Computed values

[DFT (r2SCAN)] CaCo4Sn4Ge2 (I-42m): average volume per atom = 17.4 A^3/atom
[DFT (r2SCAN)] rhombohedral LaNb2Fe9 (R-3m): average volume per atom = 14.4 A^3/atom
[r2SCAN+rVV10] rhombohedral Y8GaTe4S3 (R-3m): average volume per atom = 25.5 A^3/atom
[PET-MAD-S 1.6 (machine-learned potential)] trigonal Pb7GaSn (P312): average volume per atom = 29.9 A^3/atom
[DFT (r2SCAN)] trigonal CsHgGaF6 (P312): average volume per atom = 19.9 A^3/atom
[r2SCAN+rVV10] monoclinic PtRhSe4 (P2/m): average volume per atom = 19.9 A^3/atom
[DFT (r2SCAN)] tetragonal Ti4MoNi (P4/mmm): average volume per atom = 15.3 A^3/atom
[DFT (r2SCAN)] Pa2NpO6 (P-3m1): average volume per atom = 13.7 A^3/atom
[DFT (r2SCAN)] Ce5ZrN6 (C2/m): average volume per atom = 15.5 A^3/atom
[r2SCAN+rVV10] hexagonal CuMgCrTe3 (P6_3mc): average volume per atom = 24.3 A^3/atom
[DFT-PBEsol] cubic Mn2CoIn (F-43m), (111) in-plane biaxial strain of -0.5% (remark: not the ground state): average volume per atom = 13.8 A^3/atom
[r2SCAN+rVV10] monoclinic KCeSiS4 (P2_1/m): average volume per atom = 24.9 A^3/atom; vs experimental value: volume 25.07 Å³/atom (diffraction)
[DFT (r2SCAN)] hexagonal Mn3Fe2Si3 (P6_3/mcm): average volume per atom = 12.2 A^3/atom
[PET-OMat-S (machine-learned potential)] monoclinic Hf2IrPdSi2 (P2_1/c): average volume per atom = 16.1 A^3/atom
[LC-ωPBE] monoclinic Li2CdI4 (C2/m): average volume per atom = 33.4 A^3/atom
[r2SCAN+D3(BJ)] orthorhombic C2N2 (Pbca), (001) in-plane biaxial strain of +2%: average volume per atom = 16.2 A^3/atom
[DFT (r2SCAN)] monoclinic Ba4GdPt3O12 (C2/m): average volume per atom = 15.3 A^3/atom
[DFT (LDA)] orthorhombic CsPbBr3 (Pnma): average volume per atom = 34.2 A^3/atom; vs experimental value: volume 39.66 Å³/atom (293 K, diffraction)
[DFT (r2SCAN)] LaNiAl6 (P4/mmm): average volume per atom = 18.6 A^3/atom
[r2SCAN+rVV10] monoclinic NaInPu2Cl8 (P2/m): average volume per atom = 30.1 A^3/atom
[DFT (r2SCAN)] orthorhombic Ce2AcUS8 (Pmmm): average volume per atom = 24.4 A^3/atom
[PET-MAD-S 1.6 (machine-learned potential)] orthorhombic BaCdF4 (Cmcm): average volume per atom = 17.9 A^3/atom
[r2SCAN+rVV10] Y3Zr3FeSb2 (P-62m), random solid solution (remark: The cell didn't keep the structure that is given, since the atoms of one kind of site moved 0.24 Å together, so its values are those of a distorted form): average volume per atom = 24.0 A^3/atom
[DFT (r2SCAN)] orthorhombic Y2Ni2Ge3 (Cmcm): average volume per atom = 17.5 A^3/atom